DFT results

According to HSE, tetragonal TiCoAl (No. 107) has a lowest Γ-point phonon frequency excluding acoustic modes (imaginary reported as negative) of 190.4 1/cm.

At the r2SCAN+U level, trigonal BaMnCr₂O₈ (No. 164) shows an energy above hull (E_hull) of 48 meV per atom and a theoretical density of 3.70 g/cm3.

At the r2SCAN+rVV10 level, monoclinic Rb₂KSbBr₆ (No. 14) shows a Rb 4p electron count per atom (filled states) of 6.0, an occupied Rb 4p band center relative to the valence band maximum of -9.64 eV, a K 3p electron count per atom (filled states) of 6.0, an occupied K 3p band center relative to the valence band maximum of -12.46 eV, a Sb 5s electron count per atom (filled states) of 2.0 and an occupied Sb 5s band center relative to the valence band maximum of -7.29 eV.

At the r2SCAN+rVV10 level, monoclinic Tl₃I₂Cl (No. 15) shows a heat of formation of -0.8 eV atom⁻¹.

As measured, ScAs (Fm-3m) has a formation enthalpy of -268 kJ/mol (298 K, thermochemical tables). At the r²SCAN level, rock-salt ScAs (Fm-3m) shows a heat of formation of -1.6 eV atom⁻¹.

At the HSE level, ZnMnF4 (Pnc2) shows a max abs(m) in Mn atomic spheres of 4.24 Bohr magnetons.

According to r2SCAN+rVV10 and r2SCAN, tetragonal Cu₂MoSe₄ (No. 121) (remark: signs depend on the cell's orientation) has a d14 of -5.8 pC/N and a d36 of 1.7 pC/N.

According to HSE06 + spin-orbit coupling, CdTe/Hg0.1875Mg0.8125Te on CdTe(001) has a ΔEc (Hg₀.₁₈₇₅Mg₀.₈₁₂₅Te relative to CdTe) of 0.344 eV, a ΔEv (CdTe relative to Hg₀.₁₈₇₅Mg₀.₈₁₂₅Te) of 0.399 eV, a computed bandgap of CdTe of 1.266 eV and a computed bandgap of Hg₀.₁₈₇₅Mg₀.₈₁₂₅Te of 2.010 eV.

According to HSE, Sc5VN6 (C2/m) has a computed smallest valence-to-conduction band separation at the same k-point of 0.26 eV.

As measured, the interface of Ga2O3 with Al2O3 has a valence band offset of 0.07 eV (Ga2O3's edge is the higher, film, Al2O3 by ALD, type I, error 0.20 eV, XPS) and a conduction band offset of 1.65 eV (Al2O3's edge is the higher, film on (-201) Ga2O3, XPS). At the r2SCAN+rVV10 with HSE06 band edges level, R-3c Ga2O3(0001) on R-3c Al2O3(0001) shows a ΔEv (Ga₂O₃ relative to Al₂O₃) of -0.00235 eV and a ΔEc (Ga₂O₃ relative to Al₂O₃) of -3.56 eV.

At the HSE level, a (0001) slab of hexagonal YH₃O₃ (No. 176) (8.7 Å film) shows a CBM depth below vacuum of 1.1 eV.

According to HSE06 + spin-orbit coupling, MgCd4O5 (I4/m) has an intrinsic Seebeck coefficient at 900 K of -509 μV/K.